Compound, Symmetry, System, Functional, Remark, Result, experimental value
tetragonal LiBaTeF, "P4/nmm, #129", -, r2SCAN+rVV10, -, density ρ 4.95 g/cm^3; cohesive energy E_c 4.40 eV/atom, -
monoclinic strontium nickel nitride SrNiN3, "C2/m, #12", -, DFT-r2SCAN, -, calculated E_g 0.52 eV, -
trigonal zinc titanium tungsten oxide ZnTiWO6, "P-31c, #163", -, r2SCAN shifted to the HSE06 gap, -, real part of the refractive index at 589 nm with the electric field perpendicular to c 2.47; refractive index n_c at 589 nm 2.27, -
FrSr2Nb3O10, P4/mmm, -, DFT-HSE06, -, calculated E_g 2.87 eV, -
monoclinic titanium tin platinum selenide Ti2SnPtSe8, "C2/m, #12", -, HSE06+D3, -, "cell length a 14.19 Å; cell parameter along the b axis 3.640 Å; lattice parameter c 12.34 Å; density ρ 6.216 g/cm^3; mean NN distance 2.548 Å; ∠(a, c) of the conventional cell 119.1 degrees", -
hexagonal RbSc(SeO3)2, "P63mc, #186", -, DFT-r2SCAN, -, shortest Se–O bond length 1.69 Å; shortest Sc–O bond length 2.09 Å; shortest Rb–O bond length 3.03 Å, -
fcc Pt(110) deposited on hexagonal Hf5Al3N(10-10), -, -, r2SCAN+rVV10, -, ideal work of separation (W_sep) 5.44 J m-2; minimum distance across the interface d_min 2.41 Å; CPD 0.708 eV, -
Fd-3m Ge(110) on Pnma Sb2S3(100), -, -, r2SCAN+rVV10, -, ideal work of separation (W_sep) 0.72 J m-2; minimum distance across the interface d_min 2.27 Å; interfacial dipole energy 0.42 eV, -
VCo, Pm-3m, -, DFT-r2SCAN, -, maximum local moment m_max 1.56 μ_B; magnetic polarization J 0.95 T; absolute value of the spin polarization at E_F 63 %; min(E_non-FM) − E_FM 76 meV per magnetic atom, -
tetragonal Cu2ZnCr8TiS16, "P-4m2, #115", -, DFT-r2SCAN, -, density ρ 3.92 g/cm^3; ΔE vs. competing phases 8 meV per atom; cohesive energy E_c 4.21 eV/atom, -
orthorhombic Fe3N2S, "Imm2, #44", "j: 0.95, double counting: fixed, bands: pbesol, kelvin: 600", "PBEsol+DMFT at 600 K with J = 0.95 eV and a fixed double counting, paramagnetic", -, "DMFT-calculated electronic gap of the paramagnet 0.0 eV; max. long-lived local moment m_z (DMFT, PM phase) 2.63 μ_B; largest equal-time local moment ⟨m_z²⟩^(1/2) from dynamical mean-field theory (DMFT) 2.98 μ_B", -
trigonal Zr5Te6(10-10) deposited on rhombohedral Pt3Te4(0001), -, -, r2SCAN+rVV10, -, ideal work of separation (W_sep) 0.61 J m-2; minimum distance across the interface d_min 2.83 Å; CPD -0.52 eV, -
tetragonal cesium beryllium fluoride Cs3BeF5, "I4/mcm, #140", -, DFT-HSE06, -, calculated direct band gap 8.04 eV; calculated band gap including spin-orbit coupling 8.02 eV, -
CeCrS3, Pnma, -, DFT-r2SCAN, -, b-axis electron effective mass 0.33 m_0; electron effective mass along the a axis 0.83 m_0; electron effective mass along [001] 1.0 m_0, -
Sr2Ag2CoO2Se2, I4/mmm, -, DFT-PBEsol, -, C13 60.22 GPa; C33 76.93 GPa; C44 37.12 GPa; highest spin magnetic moment among all atomic sites 1.979 μ_B; VRH Poisson's ratio 0.312; v_L (polycrystal) 4.222 km/s, "ordered moment = 3.7 μB (for Co, 5 K, powder neutron diffraction)"
Li4Sc3NpTe8, R-3m, -, r2SCAN+rVV10, -, effective mass of holes in the a–b plane 0.28 m_0; c-axis hole effective mass 13 m_0, -
monoclinic Mn-Fe-Pt-Pd compound MnFe2PtPd2, "P2/m, #10", -, GAM, not the ground state, total magnetic moment per atom 1.87 μB per atom, -
CuMgVO4, Cmcm, holes, r2SCAN+SOC, "The undoped crystal's own electrons and holes change the coefficient by 10 μV/K or more up to 10¹⁸ per cm³ at 900 K, and the second set's often at heavier doping and lower temperature too. Those values hang on the gap, and on giving electrons and holes the same relaxation time. r2SCAN usually makes a gap too narrow. HSE06 gives these bands a gap of 2.62 eV", peak thermoelectric power factor per relaxation time at 300 K 31 ×10¹⁰ W/(m K² s); peak thermoelectric power factor per relaxation time at 600 K 42 ×10¹⁰ W/(m K² s); peak thermoelectric power factor per relaxation time at 900 K 43 ×10¹⁰ W/(m K² s), -
tetragonal silver magnesium tin sulfide Ag2MgSnS4, "I-4, #82", "Ag_Mg, optimal growth conditions for forming the defect", r2SCAN with HSE06 band edges, -, "formation energy (charge -1, Fermi level at VBM) 1.30 eV", -
ZnGa2O4(001)–CuPd(110) interface, -, -, r2SCAN+rVV10, -, interlayer distance at the interface 1.67 Å, -
trigonal Rb2Pu(PO4)2, "P-3, #147", -, r2SCAN+U, -, magnetic polarization J 0.20 T, -
MgPt15Zn4, P4/mmm, -, DFT-r2SCAN, -, optical absorption per unit volume of a small spherical particle in water between 400 and 700 nm 14 μm²/μm³; optical absorption per unit volume of a small spherical particle in water between 700 and 1350 nm 3.8 μm²/μm³, -
δ-NbN(100) deposited on cubic Rb2Te(111), -, -, r2SCAN+rVV10, this method failed a lab check: work of separation, ideal work of separation (W_sep) 0.337 J m-2, -
Li2HfBr6, P-31c, -, r2SCAN+rVV10, -, Hf 5d electron count per atom (filled states) 2.5; Br 4p electron count per atom (filled states) 5.4; barycentre of the filled part of the Br 4p band referenced to the valence band edge E_v -1.54 eV, -